DFT results

Within HSE12s, tetragonal SnInNi (space group I4/mmm) is found to have a cell volume per atom of 19.2 Å³/atom.

La3Ge2Si2 (space group Immm) was studied in r2SCAN, where its cell volume per atom equals 24.7 Å³/atom.

Within r2SCAN, orthorhombic B2NP (space group Pmn2_1) (at 6 GPa) is found to have a cell volume per atom of 8.4 Å³/atom.

Within r2SCAN, monoclinic Ta2Y4Si3C3 (space group C2/c) is found to have a cell volume per atom of 17.5 Å³/atom.

Within r2SCAN, monoclinic Sn2Au2ScY (space group Pm) is found to have a cell volume per atom of 23.8 Å³/atom.

Within r2SCAN+rVV10, Pb3Bi2Te6 (space group R-3m) is found to have a cell volume per atom of 34.5 Å³/atom.

When As (Cmce) is measured, the volume is 22.13 Å³/atom (diffraction). rhombohedral As (space group R-3m) was studied in HSE06+D3(BJ), where its cell volume per atom equals 21.4 Å³/atom.

Within revPBE, monoclinic Mg48Si34O147H62 (space group Pm) is found to have a cell volume per atom of 10.9 Å³/atom.